Computed values

Zr3TiS8 (space group R-3m); HSE06; computed electronic band gap: 1.30 eV
CdHg3STe3 (space group Amm2); HSEsol; computed electronic band gap: 0.00 eV
Mo2PtNi (space group Pmmm); BEEF-vdW; computed electronic band gap: 0.00 eV
Ca2MgInO (space group P4/mmm); HSE06; computed electronic band gap: 0.00 eV
Ni7AlSb2P2 (space group I4/mmm); r2SCAN; computed electronic band gap: 0.00 eV
CoAlB4 (space group Pbam); r2SCAN; computed electronic band gap: 0.00 eV
Ba3In2O6 (space group I4/mmm), -2.4% biaxial strain in the (001) plane, other dimensions held; PBEsol; computed electronic band gap: 1.05 eV [observed: unstrained Ba3In2O6 (tetragonal, I4/mmm): band gap = 2.8 eV (powder)]
Th2(BO4)(PO4) (space group P21/c); HSE06; computed electronic band gap: 6.66 eV
GeTe (space group Pmmn); HSE06; computed electronic band gap: 0.51 eV [observed: GeTe (amorphous): optical gap = 0.52 eV (298 K, photon energy where absorption coefficient is 100 cm-1)]
RbGdBeTe3 (space group Cmcm); HSE06; computed electronic band gap: 1.96 eV
CaCu3Ge4O12 (space group Im-3); HSE06; computed electronic band gap: 3.84 eV
Mg3TiRh4 (space group P4/mmm), +3.6% uniaxial strain along [001]; HSE06; computed electronic band gap: 0.00 eV
Na3Pm2TmSe6 (space group C2/m); r2SCAN+rVV10 (remark: 4f levels left out); computed electronic band gap: 2.12 eV
CaPdTl2 (space group Cmcm); r2SCAN; computed electronic band gap: 0.00 eV
CuAlOSe (space group P4/nmm), at 1 GPa; HSE06; computed electronic band gap: 0.00 eV
Cu2AuInS4 (space group I-42m); HSE06; computed electronic band gap: 0.00 eV
Ba2SbCl (space group R-3m); LDA; computed electronic band gap: 0.57 eV
NaAg3ZrSe4 (space group P-43m), +2% biaxial strain in the (111) plane, other dimensions held; r2SCAN+D3(BJ)-ATM; computed electronic band gap: 1.52 eV
AgO (space group P4_2/mmc); HSE06; computed electronic band gap: 0.00 eV [observed: AgO (monoclinic, P21/c): band gap = 0.7 eV]
Li2HfCl6 (space group R-3); HSE12s; computed electronic band gap: 5.66 eV
Ag2NaTa3O9 (space group P-3m1); DD-r2SCANH; computed electronic band gap: 4.07 eV
Na3AsOS3 (space group Cmc2_1); HSE06; computed electronic band gap: 3.40 eV
Y2H4Se (space group R-3m); r2SCAN; computed electronic band gap: 1.55 eV
C24H16CoN10Se2 (space group P-1); HSE06; computed electronic band gap: 2.87 eV